First-principles data

Ca2PtAu3Ga4 in P-4m2 was studied in r²SCAN, where its calculated electronic band gap E_g with SOC included equals 0.00 eV.

Ba3Pd7Sn2 in R-3m was studied in r²SCAN, where its calculated electronic band gap E_g with SOC included equals 0.00 eV.

Within r²SCAN, LaAgAu4Ga2 in R-3m is found to have a calculated electronic band gap E_g with SOC included of 0.00 eV.

Sc4Rh3Au in P4/mmm was studied in r²SCAN, where its calculated electronic band gap E_g with SOC included equals 0.00 eV.

Pd9AgSb2 in P4/mmm was studied in r²SCAN, where its calculated electronic band gap E_g with SOC included equals 0.00 eV.

LaCrSb3 in Pbcm was studied in r2SCAN+rVV10, where its calculated electronic band gap E_g with SOC included equals 0.00 eV. When it is measured, the band gap is 0 eV (metallic, no gap).

Hf4FePd15 in P4/mmm was studied in r²SCAN, where its calculated electronic band gap E_g with SOC included equals 0.00 eV.

Ti2MnIr2AgGa2 in P-4m2 was studied in r²SCAN, where its calculated electronic band gap E_g with SOC included equals 0.00 eV.

ScRuPtIn in F-43m was studied in HSE06, where its calculated electronic band gap E_g with SOC included equals 0.00 eV.

A random solid solution of ZnO0.979Te0.021 in P6_3mc was studied in HSE06, where its calculated electronic band gap E_g with SOC included equals 1.71 eV.

Within HSE06, La2SnTe5 in Pbam is found to have a calculated electronic band gap E_g with SOC included of 0.00 eV.

Within r²SCAN, TaPt8Zn2 in C2/m is found to have a calculated electronic band gap E_g with SOC included of 0.00 eV.

Co2Pt in Immm was studied in r²SCAN, where its calculated electronic band gap E_g with SOC included equals 0.00 eV.

Within r²SCAN, K3Au2 in Immm is found to have a calculated electronic band gap E_g with SOC included of 0.00 eV.

Within r²SCAN, Ni2AuAl2 in P4/mbm is found to have a calculated electronic band gap E_g with SOC included of 0.00 eV.

Within r²SCAN, Sr2IrAuC in P4/mmm is found to have a calculated electronic band gap E_g with SOC included of 0.00 eV.

Within HSE06, a random alloy of Pb0.75Sn0.25O in P4/nmm is found to have a calculated electronic band gap E_g with SOC included of 1.19 eV and a smallest direct gap among the calculated k-points of 2.78 eV.

HfTaNb2 in P4/mmm was studied in r²SCAN, where its calculated electronic band gap E_g with SOC included equals 0.00 eV.

Ca3HfZr2As6 in C2/m was studied in r²SCAN, where its calculated electronic band gap E_g with SOC included equals 0.00 eV.

Fe2Ni9Ir in P4/mmm was studied in r²SCAN, where its calculated electronic band gap E_g with SOC included equals 0.00 eV.

A random solid solution of MgSe0.489S0.511 in F-43m was studied in HSE06, where its calculated electronic band gap E_g with SOC included equals 3.85 eV, its calculated bowing parameter b of the energy gap equals 0.74 eV and its bowing parameter b (with SOC) equals 0.80 eV.

PtCrTe4 in P2/m was studied in r2SCAN+rVV10, where its calculated electronic band gap E_g with SOC included equals 0.00 eV.

Within HSE06, a random solid solution of Si0.5Ge0.5 in Fd-3m is found to have a calculated electronic band gap E_g with SOC included of 1.00 eV, a smallest direct gap among the calculated k-points of 2.87 eV and a calculated bowing parameter b of the energy gap of 0.18 eV. In experiments on Si0.5Ge0.5 (alloy, amorphous), the optical gap is 1.45 eV (film, hydrogenated a-Si,Ge:H, about 50 at.% Ge, glow discharge, Tauc plot).

Sr2ScPd3Sb4 in P-4m2 was studied in r²SCAN, where its calculated electronic band gap E_g with SOC included equals 0.00 eV.

SrAuSb in P6_3/mmc was studied in HSE06, where its calculated electronic band gap E_g with SOC included equals 0.00 eV.

Ba3NpNb2O9 in P-3m1 was studied in r²SCAN, where its calculated electronic band gap E_g with SOC included equals 0.00 eV.

Within r²SCAN, Zr3Au2Ga4 in C2/m is found to have a calculated electronic band gap E_g with SOC included of 0.00 eV.

Within r²SCAN, Ba2Pt4Sn3As in P-4m2 is found to have a calculated electronic band gap E_g with SOC included of 0.00 eV.

In8SbAs7 in F-43m was studied in r2SCAN+rVV10, where its calculated electronic band gap E_g with SOC included equals 0.00 eV.

Within r²SCAN, HfRh4Ga3 in P4/mmm is found to have a calculated electronic band gap E_g with SOC included of 0.00 eV.

Within HSE06, AcAgPb in P6_3mc is found to have a calculated electronic band gap E_g with SOC included of 0.00 eV.

Within r²SCAN, Hf6CuBi2 in P-62m is found to have a calculated electronic band gap E_g with SOC included of 0.00 eV.